{"formula": "CsI3Li2", "sg": "P-4m2", "xc": "r²SCAN+rVV10", "mean Bader atomic volume of cesium [Å3]": 39.1, "mean Bader atomic volume of lithium [Å3]": 4.2, "mean Bader atomic volume of iodine [Å3]": 57.8}
{"formula": "Pt2Si (101) deposited on TiGa3 (101)", "xc": "r²SCAN+rVV10", "work of separation [J/m^2]": 2.96, "minimum atom–atom distance between film and substrate [Å]": 2.43, "ΔΦ (Pt2Si relative to TiGa3) [eV]": 0.63}
{"formula": "Mg2MnN3", "sg": "Cmc2_1", "xc": "r²SCAN", "largest spin magnetic moment in an atom-centered sphere [Bohr magnetons]": 1.62, "energy by which the best altermagnetic configuration is favored over the best non-altermagnetic one [meV per magnetic atom]": -76}
{"formula": "As4BGa4Sb", "sg": "R3m", "xc": "PBEsol", "elastic modulus C44 [GPa]": 37.31, "ν_H": 0.262, "H_V (empirical estimate) [GPa]": 5.944, "longitudinal wave speed c_L in a polycrystal [km s⁻¹]": 4.763, "v_t (polycrystal) [km s⁻¹]": 2.703, "Debye temperature derived from elastic moduli [K]": 319.7}
{"formula": "NbB2 (11-20) deposited on monoclinic HfO2 (10-1)", "xc": "r²SCAN+rVV10", "remark": "this method failed a lab check: work of separation", "work of separation [J/m^2]": 2.35}
{"formula": "Fe4RhV", "sg": "Cmmm", "xc": "r²SCAN", "electric field gradient V_zz at V [×10²¹ V/m²]": 0.47, "quadrupole asymmetry parameter for vanadium": 0.33, "modulus of the vanadium nuclear quadrupole coupling e²Qq/h [MHz]": 0.593, "highest V NQR frequency [MHz]": 0.126, "electric field gradient V_zz at Rh [×10²¹ V/m²]": 1.16, "quadrupole asymmetry parameter for rhodium": 0.99}
{"formula": "In3S4", "sg": "C2/m", "xc": "PBEsol", "average volume per atom [Å3/atom]": 22.7, "measured": "In3S4 (Fd-3m): volume 22.02 Å³/atom (diffraction)"}
{"formula": "CoVW2", "sg": "P4/mmm", "xc": "PBEsol", "ΔE_f [eV per atom]": 0.09}
{"formula": "SrPbSn2O6", "sg": "I-42m", "case": "+3% biaxial strain in the (100) plane, other dimensions held", "xc": "PBEsol", "absorption edge at α = 10 μm⁻¹ [eV]": 2.820, "reflectivity R(λ = 589 nm) [%]": 21.92, "589 nm refractive index": 2.741, "589 nm extinction coefficient": 0.214, "193 nm refractive index": 1.990, "193 nm extinction coefficient": 1.336}
{"formula": "C12H16Cl2CuN4O8", "sg": "P-1", "xc": "r²SCAN+rVV10", "modulus of the chlorine nuclear quadrupole coupling e²Qq/h [MHz]": 1.02, "highest Cl NQR frequency [MHz]": 0.546}
{"formula": "La4GaBiN", "sg": "Cmcm", "xc": "r²SCAN+rVV10", "mean Bader effective charge Q_B of La [e]": 1.36, "mean Bader effective charge Q_B of Ga [e]": -1.91, "mean Bader effective charge Q_B of Bi [e]": -1.76, "mean Bader effective charge Q_B of N [e]": -1.78}
{"formula": "ScZn2", "sg": "P6_3/mmc", "xc": "r²SCAN", "Tc with μ* = 0.10 [K]": 1.5, "Tc with μ* = 0.16 [K]": 0.35}